First-principles data

| Formula | Symmetry | Case | lab value | Method | Remark | Result |
|---|---|---|---|---|---|---|
| Mg₃HfCo₈ intermetallic | P3m1, No. 156 | - | - | r2SCAN | - | closest Co–Co contact distance 2.37 Å; NN Mg–Co separation 2.77 Å; NN Hf–Co separation 2.81 Å |
| RbNaMgP₂O₇ | Cmc2₁, No. 36 | - | - | r2SCAN | - | electron effective mass 0.57 m0 |
| inverse spinel MgGa₂O₄ | Imma, No. 74 | Mgᵢ defect, in the growth environment that most promotes this defect | - | r2SCAN with HSE06 band edges | further charges may be stable | ΔE_f(q = +2) with the Fermi energy at the VBM -3.04 eV |
| Na₃Sn₂ClF₆ | R3̄c, No. 167 | conduction-band electrons | - | HSE06 + SOC | - | Seebeck coefficient (1e+18 cm⁻³ doping, 900 K) -692 μV K⁻¹; Seebeck coefficient (1e+19 cm⁻³ doping, 900 K) -494 μV K⁻¹; Seebeck coefficient (1e+20 cm⁻³ doping, 900 K) -297 μV K⁻¹; Seebeck coefficient (1e+21 cm⁻³ doping, 900 K) -114 μV K⁻¹ |
| Tl₃MnSb₂Se₆ | C2/m, No. 12 | - | - | r2SCAN+rVV10 | - | net magnetization 0.15 T; spin polarization at E_F 83 % |
| Mo₂O₃ (molybdenum oxide) | R3̄c, No. 167 | - | - | r2SCAN | - | volume per atom 10.5 Å³ per atom |
| MgAl10O16 | R3m | at 300 K | - | r2SCAN | - | κ_L along a 26 W/mK; LTC along the b-axis 26 W/mK; lattice thermal conductivity κ_l in the c direction 25 W/mK |
| Na₃B₂₀ (sodium boride) | Cmmm, No. 65 | - | - | r2SCAN | - | percentage lattice strain Δa/a at 1% volume dilatation 0.29; axial strain ε_b (%) at a volume strain of 1% 0.32; Δc/c (%) per 1% ΔV/V 0.39 |
| BaCo₂Ga₉ intermetallic | P6/mmm, No. 191 | Vac_Ga× defect (2-fold site), 24-atom supercell, referenced to the pure elements | - | MACE-MPA-0 (machine-learned potential) | - | energy of formation 1.37 eV |
| Ag₄SnSe₅ (silver tin selenide) | I4/m, No. 87 | (001) facet, 10.9 Å thick film | - | r2SCAN | - | specific surface energy 0.31 J/m² |
| TaTi₃Cu₆Ga₂ intermetallic | Cm, No. 8 | - | - | r2SCAN | - | electronic DOS in a window of about ±0.4 eV centered on the Fermi energy 0.668 states/eV per atom; degree of spin polarisation around E_F -3.51 %; largest single-site spin moment (m_max) 1.012 μ_B; mixing enthalpy with respect to Cmmm Ti₂Cu₃Ga and Cmmm Ta₂Cu₃Ga 11.04 meV per atom |
| BaSrSmSbO₆ | F4̄3m, No. 216 | - | - | HSE06 | 4f levels left out | calculated band gap E_g 5.45 eV |
| Co3Ga2Al2 | R-3m | (0001) surface, 6.4 Å film | - | LDA | - | calculated band gap E_g 0.00 eV |
| CaCrO(PO₄) | C2/c, No. 15 | - | - | r2SCAN+U | - | average partial charge on calcium by Bader partitioning 1.64 e; average partial charge on chromium by Bader partitioning 1.93 e; average partial charge on phosphorus by Bader partitioning 3.87 e; average partial charge on oxygen by Bader partitioning -1.49 e |
| Ca₂HfS₄ (calcium hafnium sulfide) | Cmmm, No. 65 | - | - | r2SCAN | - | rms atomic displacement of calcium per Cartesian direction at 0 K 0.051 Å; rms atomic displacement of hafnium per Cartesian direction at 0 K 0.034 Å; rms atomic displacement of sulfur per Cartesian direction at 0 K 0.050 Å |
| FeZrTaO₆ (iron zirconium tantalum oxide) | P4₂nm, No. 102 | - | - | r2SCAN+U | - | magnetic moment 0.00 Bohr magnetons per atom |
| CdMoTeO₆ | P4̄2₁m, No. 113 | - | - | PBE+D3 | D3 may have made this false | E_f -1.54 eV atom⁻¹ |
| AgIn5Se8 | P-42m | - | band gap = 1.1 eV (polycrystal, UV-vis absorption edge) | HSE06 | - | calculated band gap E_g 1.18 eV |
| Ba₂S₃ (barium sulfide) | I4₁md, No. 109 | - | - | the Bethe-Salpeter equation (on r2SCAN's bands) | - | Bethe-Salpeter binding energy E_b of the first singlet exciton 0.580 eV; exciton singlet–triplet splitting 488.3 meV; energy of the first non-dark singlet exciton relative to the lowest singlet 0.000 meV |
| Tl2AuInBr6 | P1 | - | - | r2SCAN+rVV10 | - | hole effective mass at 2 degrees from the crystallographic c direction 1.3 m0; m* of holes at 14° from the normal to (100) 1.5 m0; effective mass of holes at 2° to the ac-plane normal 2.3 m0 |
| TaNi₂Se₆ (tantalum nickel selenide) | C2/m, No. 12 | - | - | r2SCAN+rVV10 | - | 3d orbital population per Ni atom (occupied states) 8.6; Ni 3d-band center vs. E_F (occupied states) -3.03 eV; 5d orbital population per Ta atom (occupied states) 3.7; 4p orbital population per Se atom (occupied states) 4.4; Se 4p-band center vs. E_F (occupied states) -3.63 eV |
| wolframite InTaO4 | P2/c | Ta vacancy | - | r2SCAN with HSE06 band edges | further charges may be stable | unpaired electron number in the q = +2 state 1; unpaired electron number in the q = 0 state 1; unpaired electron number in the q = -1 state 2; unpaired electron number in the q = -4 state 1; unpaired electron number in the q = -5 state 0.00 |
| Ti2IrIn | P4/mmm | - | - | r2SCAN | - | Ti-site μ_spin magnitude (incl. SOC) 0.56 μ_B |
| HfFe6Ga6 | Immm | - | - | r2SCAN | - | electronic density of states at the Fermi level N(E_F) 0.37 per eV per atom |